r²SCAN+rVV10 gives cubic GaN(110) grown on hexagonal InGaO₃(101̄2) a work of separation of 2.36 J/m², a shortest distance across of 1.86 Å and an interface dipole of -1.12 eV. DFT (r2SCAN) predicts that NiAl₁₄ (space group No. 136) has a bulk modulus of 96 GPa. r²SCAN+rVV10 predicts that BiInCl6 (space group C2) has a hole density of states mass of 6.2 m_e, an effective density of valence states at 300 K of 3.8e+20 per cm³ and a distance to the next valence band of 0.52 eV. DFT (r2SCAN) gives ZrCoGe₃ (space group No. 65) a formation energy of -0.4 eV per atom. an estimate of Ce³⁺'s light (r²SCAN+U ΔSCF and a learned potential's force constants) predicts that BaMgO₂ (space group No. 152) has an estimated Stokes shift of Ce³⁺ of 0.38 eV and an estimated width of each of Ce³⁺'s two emission bands at 300 K of 251 meV. DFT (r2SCAN) gives MgSb₂F₁₂ (space group No. 5) a r2SCAN gap without the coupling of 5.41 eV. DFT (r2SCAN) predicts that Mn₂Ge (space group No. 139) has an elastic constant (C11) of 134 GPa, an elastic constant (C12) of 63.6 GPa, an elastic constant (C13) of 45.6 GPa, an elastic constant (C33) of 196 GPa, an elastic constant (C44) of 37.7 GPa and an elastic constant (C66) of 83.6 GPa. r²SCAN+rVV10 gives Tl2Te2Se3 (space group C2/m) an interband ε2 (0.5 eV) of 12, an interband ε2 (0.75 eV) of 3.7, an interband ε2 (1 eV) of 2.4, an interband ε2 (1.25 eV) of 2.9, an interband ε2 (1.5 eV) of 5.6 and an interband ε2 (2 eV) of 7.9. DFT (r2SCAN) predicts that CaLaMgZn (space group No. 99) has an absorption of a small sphere in water (400 to 700 nm) of 24 μm²/μm³ and an absorption of a small sphere in water (700 to 1350 nm) of 5.7 μm²/μm³. DFT (r2SCAN) predicts that O in place of C at the interface of TiC(111) on 4H-SiC(000-1) (3.05×10¹⁴ per cm²) (remark: the cell has a built-in field; a lone dopant may differ; an idealized interface; this method failed its lab check on Si and Ge) has an electron barrier of 0.50 eV and a hole barrier of 2.10 eV. DFT (r2SCAN) gives CuFeCr4Se8 (space group F-43m) (at 600 K) a lattice thermal conductivity of 4.8 W/(m K), an isotopically pure lattice thermal conductivity of 4.8 W/(m K), a lattice thermal conductivity in 100 nm grains of 2.9 W/(m K), a lattice thermal diffusivity of 2.4 mm²/s, an isochoric heat capacity of 2.00 MJ/(m³ K) and a heat capacity weighted anharmonic linewidth percent of frequency of 1.8. PBEsol+DMFT at 600 K with a fixed double counting predicts that Hf5FePd14 (space group P4/m) (double counting: fixed, bands: pbesol, kelvin: 600) has a magnetic ions' share of the states at the poorer edge of the gap by DMFT, taken as 0 if there is no gap or a wide band sets it of 0.00 %. hybrid DFT (HSE06) gives MnRhTe (space group No. 216) a density of states within about 0.2 eV of the Fermi level of 0.358 states/eV per atom, a spin polarisation near the Fermi level of 50.77 %, a shear modulus (Hill average) of 30.85 GPa, a Young's modulus (Hill average) of 84.90 GPa, an elastic constant C11 of 148.4 GPa and an elastic constant C12 of 97.13 GPa. PBEsol+DMFT gives TiBi2AlO6 (space group R3) a largest lasting moment of a d shell in the paramagnet of 0.820 μB and a largest instantaneous moment of a d shell of 1.348 μB. r²SCAN+rVV10 gives zinc-blende AgI(111)A grown on tetragonal TeO₂(100), coincidence cell 3 a work of separation of 0.412 J/m², a shortest distance across of 2.31 Å and an interface dipole of 1.10 eV. r²SCAN+U gives ZnCoPuO₆ (space group No. 163) an electrons per atom (filled shells, Pu 5f) of 4.7, a band centre from the valence band top (filled shells, Pu 5f) of -2.22 eV, an electrons per atom (filled shells, O 2p) of 4.6 and a band centre from the valence band top (filled shells, O 2p) of -3.02 eV. HSE06+D3 gives RhAlI₆ (space group No. 5) a calculated smallest direct gap of 2.413 eV. RPA@r²SCAN predicts that LiCu₃ (space group No. 221) (remark: doubtful: it includes the strain energy of another functional's geometry) has a formation energy of 0.0 eV per atom. DFT (r2SCAN) gives full-Heusler Ru₂TiGe (600 K) a median free path (heat carriers) of 14 nm, a median speed (heat carriers) of 2.7 km/s and a median lifetime (heat carriers) of 5.4 ps. DFT (r2SCAN) predicts that Zr₃Mn₂Al (space group No. 123) has a resistivity times mean free path along worst axis of 34.4 ×10⁻¹⁶ Ω m². mTASK predicts that Ag₄Au₄Al (space group No. 8) (under biaxial strain of +2% in the (001) plane) has a density of states within about 0.2 eV of the Fermi level of 0.256 states/eV per atom. DFT (r2SCAN) gives CaGd4O7 (space group P-1) a bulk modulus of 132 GPa. r²SCAN+U predicts that BaNi₂V₂O₈ (space group No. 148) has a gap slope with pressure of -2.7 meV/GPa, a calculated gap slope with log volume of 0.18 eV, a calculated least direct gap slope with log volume of 0.17 eV, a log moment slope with log volume of 0.04 and a hydrostatic bulk modulus of 64.8 GPa. SCAN+rVV10 gives Al2CO (space group I-42d) a volume of 11 Å³ per atom. r²SCAN+U gives K2NaFe3O6 (space group Cmc21) a net magnetic moment of 0.0 μB per atom. DFT (r2SCAN) predicts that YPtSi₃ (space group No. 107) has a mean Bader basin volume (Y) of 15.2 Å³, a mean Bader basin volume (Pt) of 25.9 Å³ and a mean Bader basin volume (Si) of 15.1 Å³. DFT (r2SCAN) predicts that YSn₂ (space group No. 63) has a resistivity at 300 K (a) of 22 μΩ cm, a resistivity at 300 K (b) of 31 μΩ cm and a resistivity at 300 K (c) of 15 μΩ cm. r²SCAN shifted to the HSE06 gap gives SrBAsO5 (space group P3121) a refractive index at 589 nm (across c) of 1.70 and a refractive index at 589 nm (along c) of 1.73. DFT (r2SCAN) gives Ce3CdAlS7 (space group P63) (at 300 K) a median free path (heat carriers) of 36 nm, a median speed (heat carriers) of 2.3 km/s and a median lifetime (heat carriers) of 13 ps. WC gives SrMg₂Ag₃ (space group No. 191) a volume of 22 Å³ per atom. DFT (r2SCAN) gives LaCr₄N₄ (space group No. 87) a net magnetic moment of 0.0 μB per atom. DFT (r2SCAN) gives Cs2RbAl3F12 (space group R-3m) a calculated least direct gap of 8.06 eV.